DFT results

At the vdW-DF-C09 level, Cs₂GeClBr₃ (Immm) (-3% biaxial strain in the (001) plane) shows a calculated energy band gap of 1.18 eV.
At the PBEsol level, the (010) surface of Pb3SnS4 (C2/m) (6.2 Å film) shows a calculated energy band gap of 0.00 eV.
According to r2SCAN, Mg₅Ga₄Ge (P4/mmm) has a calculated energy band gap of 0.00 eV.
According to r2SCAN, the (100) surface of LaVO4 (P4/nbm) (11.5 Å film) has a calculated energy band gap of 3.21 eV. When LaVO4 (P21/c) is measured, the optical gap is 3.4 eV (roughly, from a Tauc plot that assumes an indirect gap, at room temperature, by diffuse reflectance, on a polycrystal).
At the HISS level, a (110)-oriented Pd₅Ag₂ surface (C2/c) (9.0 Å film) shows a calculated energy band gap of 0.00 eV.
At the HSE06 level, ScInGeBr₆ (P312) shows a calculated energy band gap of 3.01 eV.
At the HSE06 level, Ca₃BiP (P2₁/m) shows a calculated energy band gap of 0.78 eV.
According to GW (G₀W₀@r²SCAN), ordered Mg₀.₅Hg₀.₅S (P3m1) has a calculated energy band gap of 1.99 eV.
At the HSE06 level, BaCu₂S₄ (P4₂/mnm) shows a calculated energy band gap of 0.65 eV.
According to r²SCAN+D3(BJ)-ATM+SOC, CsI₂ (C2/m) has a calculated energy band gap of 1.60 eV.
According to r2SCAN, HP1-SiS₂ (+1.6% uniaxial strain along [010]) has a calculated energy band gap of 3.64 eV.
At the PBEsol level, Al₆Sb₅As (Cm) shows a calculated energy band gap of 1.03 eV.
At the HISS level, BaTiH₄ (R-3m) shows a calculated energy band gap of 0.00 eV.
At the HISS level, NiPd₂CuSn₄ (C2/m) (+2.4% uniaxial strain along [001]) shows a calculated energy band gap of 0.00 eV.
According to HSE06, Pr(OH)₃ (P6₃/m) (remark: 4f levels left out) has a calculated energy band gap of 5.41 eV.
At the HSE06 level, Ir₂RhCu (P4mm) shows a calculated energy band gap of 0.00 eV.